First-principles data

At the r2SCAN+rVV10 level, Sb2Se (space group P-3m1) shows a bulk modulus of 36 GPa.
According to DFT (r2SCAN), Ni3O4 (space group Cmmm) (remark: not the ground state; doubtful) has a lattice constant a of 5.848 Å, a lattice constant b of 7.870 Å, a lattice constant c of 2.855 Å, a density of 6.067 g/cm³, a mean distance to the nearest neighbour of 1.906 Å and a mean distance from Ni to its 6 nearest neighbours of 1.977 Å.
At the DFT (r2SCAN) level, silver(I) chromate (space group Fd-3m) shows a gap slope with pressure of -34.1 meV/GPa, a calculated gap slope with log volume of 3.24 eV, a calculated least direct gap slope with log volume of 3.24 eV and a hydrostatic bulk modulus of 95.0 GPa. Measurements on Ag2CrO4 (Pnma) find a bulk modulus of 52 GPa (powder, 295 K, X-ray diffraction in a diamond-anvil cell to 3.5 GPa).
At the r2SCAN+rVV10 level, La4NSe2S (space group P2/m) (remark: metallic, and in good metals electrons carry most of the heat) shows a bulk over shear modulus of 1.85, a longitudinal sound speed of 4.85 km/s, a transverse sound speed of 2.72 km/s, a mean sound speed of 3.03 km/s, a Debye temperature of 309 K and a minimum lattice thermal conductivity of 0.67 W/(m K).
At the r2SCAN+rVV10 level, AlSbSe4 (space group C2/m) (at T = 300 K) (remark: metallic, and in good metals electrons carry most of the heat; the lattice part leaves out scattering by electrons, so may be too high) shows a lattice thermal conductivity of 6.5 W/(m K), an isotopically pure lattice thermal conductivity of 6.6 W/(m K), a lattice thermal conductivity in 100 nm grains of 4.1 W/(m K), a lattice thermal diffusivity of 4.1 mm²/s, an isochoric heat capacity of 1.60 MJ/(m³ K) and a heat capacity weighted anharmonic linewidth percent of frequency of 2.1.
At the DFT (r2SCAN) level, Ta3Ni5Sb5 (space group C2) shows an electron density of states mass of 1.8 m_e, an effective density of conduction states at 300 K of 6e+19 per cm³, a distance to the next conduction band of 0.09 eV, a hole mass of 1.2 m_e, a hole density of states mass of 2.2 m_e and an effective density of valence states at 300 K of 8.4e+19 per cm³.
At the r2SCAN+rVV10 level, ZnMoPoO6 (space group P21212) shows a volume of 13.0 Å³/atom.
According to DFT (PBEsol), ZnCdS4 (space group P21/c) has a static permittivity of 16.7.
According to r2SCAN+rVV10 with HSE06 band edges, ZrGeO4(001)/AgYTe2(001) has a valence offset (film less substrate) of -3.98 eV and a conduction offset (film less substrate) of 0.400 eV.
At the DFT (r2SCAN) level, Zr2ZnSi (space group P21/m) shows a states at the Fermi level per eV per atom of its element (Zr 4d) of 1.03, a states at the Fermi level per eV per atom of its element (Zn 3d) of 0.028 and a states at the Fermi level per eV per atom of its element (Si 3p) of 0.082.
At the r2SCAN+rVV10 shifted to the HSE06 gap level, RaPuBr6 (space group R-3) shows a refractive index at long wavelengths of 1.93, an electronic permittivity of 3.72, a refractive index at 589 nm of 2.15, a birefringence at long wavelengths of 0.028, a birefringence at 589 nm of 0.160 and an onset of direct absorption at 1 per μm of 2.10 eV.
According to DFT (r2SCAN), YTa7O19 (space group P-6c2) has an elastic constant (C11) of 282 GPa, an elastic constant (C12) of 234 GPa, an elastic constant (C13) of 98.0 GPa, an elastic constant (C33) of 389 GPa and an elastic constant (C44) of 77.1 GPa.
At the r2SCAN+rVV10 level, Ti3AuSb5 (space group C2/m) shows a net moment of 0.00 μB/atom.
According to r2SCAN+rVV10, Ba6RhP2Cl3 (space group C2/m) has a mean Bader basin volume (Ba) of 29.5 Å³, a mean Bader basin volume (Rh) of 38.0 Å³, a mean Bader basin volume (P) of 41.6 Å³ and a mean Bader basin volume (Cl) of 36.2 Å³.
At the DFT (r2SCAN) level, Ni8RuPt2 (space group P-1) shows a site moments (Ru) of 1.42 μB and a site moments (Pt) of 0.40 μB.
According to r2SCAN+rVV10, a (310) slab of nitryl fluoride (space group C2/c) has a surface energy of 0.09 J/m2.
At the DFT-LDA level, AgPdAu6 (space group I4/mmm) (remark: doubtful) shows a density of states within about 0.2 eV of the Fermi level of 0.337 states/eV per atom.
At the r2SCAN+rVV10 level, CsAuNpSe3 (space group Cmcm) shows a volume of 29.5 Å³/atom.
At the hybrid DFT (HSE06) level, RhAsSe (space group P213) shows a calculated band gap of 1.50 eV.
At the DFT (r2SCAN) level, Ta3SiN4 (space group Pm-3m) (remark: metallic, and in good metals electrons carry most of the heat) shows a bulk over shear modulus of 3.42, a longitudinal sound speed of 5.78 km/s, a transverse sound speed of 2.65 km/s, a mean sound speed of 2.98 km/s, a Debye temperature of 405 K and a minimum lattice thermal conductivity of 1.3 W/(m K).
According to DFT (r2SCAN), NiTi3S6 (space group R-3) has a reflectance (450 nm) of 32 %, a reflectance (550 nm) of 35 %, a reflectance (633 nm) of 36 % and a reflectance (650 nm) of 37 %.
At the PET-OMat-S (machine-learned potential) level, Mn4Ir2Co (space group R-3m) shows a volume of 14.7 Å³/atom.
According to DFT (r2SCAN), Mg2Al3CrS8 (space group R-3m) (at T = 300 K) has a lattice thermal conductivity (a) of 12 W/(m K), a lattice thermal conductivity (b) of 12 W/(m K) and a lattice thermal conductivity (c) of 14 W/(m K).
According to PBEsol on HSE06 bands with spin–orbit coupling, NaLiS (space group F-43m) has an electron mobility at 300 K (mean over directions) of 56.39 cm²/(V s).